{"formula": "Zr3Pt", "sg": "Cmcm", "xc": "HSE06 hybrid DFT", "average volume per atom [A^3/atom]": 21.3}
{"formula": "Bi3Mg3La", "sg": "P63/m", "xc": "r2SCAN+rVV10", "energy above the convex hull [meV per atom]": 116, "crystal binding energy relative to isolated atoms [eV atom⁻¹]": 2.96, "ρ [g/cm^3]": 5.32, "heat of formation with spin-orbit effects included [eV atom⁻¹]": -0.468}
{"formula": "GdHgAsO", "sg": "P4/nmm", "xc": "MACE-MPA-0 (machine-learned potential)", "single-crystal elastic constant C44 [GPa]": 11.93, "ν (Hill average)": 0.379, "isotropic aggregate VP [km/s]": 3.607, "shear sound speed (polycrystalline) [km/s]": 1.593, "Debye temperature ΘD from the average sound velocity [K]": 199.3}
{"formula": "AlBP2", "sg": "R3m", "case": "+2.4% shear strain between [1-100] and [0001]", "xc": "CHGNet 0.3.0 (machine-learned potential)", "ΔE vs. the undeformed cell [meV per atom]": 0.725, "shear stress τ [GPa]": 0.586}
{"formula": "ZnNaF4", "sg": "P21/c", "xc": "r2SCAN meta-GGA", "effective mass of holes at 3° to the c-axis [m₀]": 4.0, "m*h,b [m₀]": 6.2, "hole effective mass at 3 degrees from the direction perpendicular to the bc plane [m₀]": 47}
{"formula": "GaAlAu2Ba", "sg": "P21/m", "case": "2 + 2 superlattice", "xc": "OFR2", "remark": "doubtful: differences from other cells or methods may come from unequal k-meshes, smearings or other settings", "near-Fermi-level density of states (DOS, window half-width ≈ 0.4 eV) [states/eV per atom]": 0.526}
{"formula": "PtNi5", "sg": "P4/mmm", "xc": "r2SCAN meta-GGA", "theoretical Eg^SOC [eV]": 0.00}
{"formula": "MgAgBi", "sg": "F-43m", "xc": "DFT (PBEsol)", "lowest zone-centre optic mode frequency (negative when imaginary) [1/cm]": 118.0}
{"formula": "scheelite-type calcium molybdenum oxide", "sg": "I41/a", "case": "-1% biaxial strain in the (001) plane", "xc": "SCAN", "ΔE vs. the undeformed cell [meV per atom]": 1.627, "average in-plane normal stress (+ tensile, − compressive) [GPa]": -1.939}
{"formula": "R-3m KTbS2(10-14)/Pm-3m SrTiO3(110) interface", "xc": "r2SCAN+rVV10 with HSE06 band edges", "remark": "4f levels left out", "VBM of KTbS2 relative to SrTiO3 [eV]": 1.96, "CBM of KTbS2 relative to SrTiO3 [eV]": 1.77}
{"formula": "BeCdSi2P4", "sg": "I-4", "xc": "r2SCAN meta-GGA", "remark": "signs depend on the cell's orientation", "piezo constant e14 [C/m²]": 0.05, "piezo constant e15 [C/m²]": -0.03, "piezo constant e31 [C/m²]": 0.02, "piezo constant e36 [C/m²]": 0.09}
{"formula": "C20H22F4O6S2", "sg": "C2", "xc": "r2SCAN+rVV10 shifted to the HSE06 gap", "direct absorption onset at α = 1 μm⁻¹ [eV]": 5.26, "theoretical onset–gap separation (E_onset − E_gap) [eV]": 0.03, "direct absorption onset at α = 10 μm⁻¹ [eV]": 5.27, "α_dir(589 nm) [per μm]": 0.00, "maximum theoretical PV efficiency for a 0.5-micrometer-thick absorber (direct absorption only) [%]": 0.0}
{"formula": "film of P-62m CaP(10-10) on P63/mmc MoS2(0001)", "xc": "r2SCAN+rVV10", "work of separation W_sep [J/m^2]": 0.74, "shortest interatomic distance across the interface [Å]": 2.85, "interface dipole potential step ΔV [eV]": -1.80}
{"formula": "InAl2As3", "sg": "Cc", "xc": "r2SCAN meta-GGA", "ρ [g/cm^3]": 4.44, "ΔE vs. competing phases [meV per atom]": 4, "crystal binding energy relative to isolated atoms [eV atom⁻¹]": 3.58}
{"formula": "NaLuS2", "sg": "R-3m", "case": "F on S's site", "xc": "HSE06 hybrid DFT", "remark": "further charges may be stable", "(+1/0) thermodynamic transition level above the valence band edge [eV]": 3.23, "(+1/0) thermodynamic transition level below the conduction band edge [eV]": 0.05}
{"formula": "Rb2YOsO6", "sg": "Fm-3m", "xc": "HSE06 hybrid DFT", "theoretical band-gap energy [eV]": 0.86}
{"formula": "ZnOHCl", "sg": "P63mc", "case": "(11-22) surface plane", "xc": "r2SCAN+rVV10", "γ_surf [J/m^2]": 0.47}
{"formula": "CdNi8", "sg": "I4/mmm", "xc": "MACE-MPA-0 (machine-learned potential)", "average volume per atom [A^3/atom]": 11.8}
{"formula": "InAg6", "sg": "C2/m", "xc": "DFT (PBEsol)", "lowest zone-centre optic mode frequency (negative when imaginary) [1/cm]": 72.17}
{"formula": "M'-type yttrium orthotantalate", "xc": "r2SCAN0", "a-axis lattice constant [Å]": 5.095, "lattice parameter b [Å]": 5.435, "lattice parameter c [Å]": 5.280, "unit-cell angle β [deg]": 96.45, "expt.": "a = 5.11, c = 5.292 Å (XRD, on the paper's own axes)"}
{"formula": "AuPd2Br6", "sg": "C2/m", "xc": "HSE06 hybrid DFT", "theoretical band-gap energy [eV]": 1.05}
{"formula": "film of R3m InSe(0001) on P-3m1 Mg3Sb2(01-11), lattice match 4", "xc": "r2SCAN+rVV10", "work of separation W_sep [J/m^2]": 0.138, "shortest interatomic distance across the interface [Å]": 3.52, "interface dipole potential step ΔV [eV]": 0.124}
{"formula": "CuAlS2", "sg": "P-4m2", "case": "holes", "xc": "r2SCAN with spin–orbit coupling", "peak relaxation-time-normalized power factor at 300 K with S at least 100 μV K⁻¹ in absolute value [×10¹⁰ W/(m K² s)]": 11}
{"formula": "Co6SrO11", "sg": "P63/mmc", "xc": "r2SCAN+U", "max. phonon frequency [1/cm]": 787, "phonon band centre [1/cm]": 426, "Debye temperature θD from the average phonon frequency [K]": 817, "largest phonon band gap [1/cm]": 43, "ZPVE [meV per atom]": 79.2, "specific heat cv at 298 K [J/(g K)]": 0.508}
{"formula": "orthorhombic heptachromium tricarbide", "xc": "r2SCAN+D3", "formation energy per atom [eV atom⁻¹]": 0.04, "expt.": "formation enthalpy = -149.2 kJ/mol (298 K, adiabatic oxygen combustion calorimetry)"}
{"formula": "Ta3TlO8F2", "sg": "Cmmm", "xc": "a calculation of effective masses (r2SCAN on HSE06's structure, without spin-orbit coupling)", "magnitude of the exchange splitting of the conduction band edge [eV]": 0.00, "vertical energy gap from the conduction band edge to the next band up [eV]": 1.58, "smallest energy separation to the next band among states near the valence band maximum [eV]": 0.00, "mh* along the lightest direction [m₀]": 1.16, "hole effective mass in the heaviest direction [m₀]": 22.9, "energy separation between the VBM and the opposite-spin valence band edge [eV]": 0.00}
{"formula": "LaRhP", "sg": "P213", "xc": "r2SCAN meta-GGA", "incompressibility [GPa]": 117}
{"formula": "MoAlO3", "sg": "R-3", "xc": "r2SCAN+U", "incompressibility [GPa]": 225}
{"formula": "ZrO2 (zirconium(IV) oxide)", "sg": "P42/nmc", "xc": "MACE-MPA-0 (machine-learned potential)", "average volume per atom [A^3/atom]": 11.8, "expt.": "volume = 11.16 Å³/atom (diffraction)"}
{"formula": "IrScSrO6", "sg": "P312", "xc": "r2SCAN meta-GGA", "formation energy per atom [eV atom⁻¹]": -2.08}
{"formula": "La2PtCu3Sn4", "sg": "P-4m2", "xc": "r2SCAN meta-GGA", "unscreened intraband plasma energy [eV]": 4.31, "minimum unscreened ħω_p over polarizations [eV]": 3.43, "ħω of the lowest plasmon [eV]": 12.97, "negative of the ratio of the real to the imaginary part of the permittivity at 633 nm": 0.14, "absorptance averaged over the solar spectrum in the opaque limit [%]": 41, "visible transmittance T_vis at a film thickness of 10 nm [%]": 28}
{"formula": "Ag2Bi4O9C", "sg": "Fmm2", "xc": "HSE06 with spin-orbit coupling", "HSE06+SOC band gap [eV]": 1.94, "HSE06 spin splitting at the valence band maximum [meV]": 2, "linear-in-k spin-splitting parameter of the valence band edge from HSE06 [eV Å]": 0.06, "relative weight of the Rashba component in the HSE06 valence-band-edge spin texture [%]": 60, "proportion of spin along one axis at the top of the valence band (HSE06 functional) [%]": 99, "overall weight of one spin axis in the VB-edge spin texture with the HSE06 hybrid functional [%]": 99}